First-principles data

## Hf2N2Se [Immm]
PET-OMat-S (machine-learned potential) results
bulk modulus: 122 GPa

## BS [P2/m]
r2SCAN results
bulk modulus: 70 GPa
experiment: BS (rhombohedral r-BS, R-3m): bulk modulus 42.2 GPa (powder, 300 K, synchrotron X-ray diffraction in diamond anvil cell)

## Sr3PuN4 [Fmm2]
r2SCAN results
bulk modulus: 85 GPa

## CsRbMg2Bi2 [P4mm]
PBEsol results
bulk modulus: 18 GPa

## SrMg2Zn2 [I4/mmm]
r2SCAN results
bulk modulus: 40 GPa

## LiRuF6 [R-3]
r2SCAN results
bulk modulus: 19 GPa

## chalcopyrite AgGaSe2
HSE06 results
bulk modulus: 55 GPa
experiment: bulk modulus 54.8 GPa (chalcopyrite)

## Y4ZnSi3 [Pmm2]
r2SCAN results
bulk modulus: 84 GPa

## La2Cu2SnGe [P-6m2]
r2SCAN results
bulk modulus: 76 GPa

## Ag2AuGe2Si3P6 [Cm]
r2SCAN results
bulk modulus: 84 GPa

## half-Heusler YAuSn
r2SCAN results
bulk modulus: 89 GPa

## SrSnSeO6 [P312]
PBE0-1/3 results
bulk modulus: 112 GPa

## LaNiCuGa [R3m]
HSE06 results
bulk modulus: 81 GPa

## Ca3Cu6Ga5 [Immm]
r2SCAN results
bulk modulus: 76 GPa

## MnAlGe [Pnma]
r2SCAN results
bulk modulus: 71 GPa

## Ag2FeScO4 [P-3m1]
r2SCAN+U results
bulk modulus: 141 GPa

## Tm5Pd2In4 [Pbam]
r2SCAN results
bulk modulus: 77 GPa

## Y2W2O7 [C2/m]
r2SCAN+U results
bulk modulus: 194 GPa

## ZnAlNOF6 [Pnma]
r2SCAN+rVV10 results
bulk modulus: 35 GPa

## Tutton salt Rb2Cu(SO4)2·6H2O
r2SCAN results
bulk modulus: 27 GPa

## Ca8Y4Cu3O6N6 [Immm]
r2SCAN results
bulk modulus: 122 GPa

## SrCuSeF [P4/nmm]
r2SCAN results
bulk modulus: 66 GPa

## Sc4Zn3Si [R-3m]
r2SCAN results
bulk modulus: 86 GPa

## AuTeBr8 [P-1]
r2SCAN+rVV10 results
bulk modulus: 12 GPa

## Ge2TeSe [P4/mmm]
vdW-DF3-opt2 results
bulk modulus: 56 GPa
experiment: Ge2TeSe (alloy, R3m): bulk modulus 43 GPa (synchrotron powder XRD in a diamond anvil cell)

## dolomite CaMg(CO3)2
r2SCAN, Reuss's bound, as under hydrostatic pressure results
bulk modulus: 95 GPa
experiment: bulk modulus 94.9 GPa (dolomite, ordered, single crystal, ultrasonic)

## CuAg2Zn3 [P4/mmm]
PBEsol results
bulk modulus: 121 GPa

## Sr3SSe2 [Immm]
PBEsol results
bulk modulus: 48 GPa

## La6FeGe2 [P-62m]
r2SCAN results
bulk modulus: 48 GPa

## HfGe4S6 [P-1]
r2SCAN+rVV10 results
bulk modulus: 21 GPa

## olivine Mg2GeO4
r2SCAN results
bulk modulus: 123 GPa
experiment: bulk modulus 120 GPa (olivine, single crystal, 298 K, adiabatic)

## Y3Mg2AgAu3 [Amm2]
r2SCAN results
bulk modulus: 83 GPa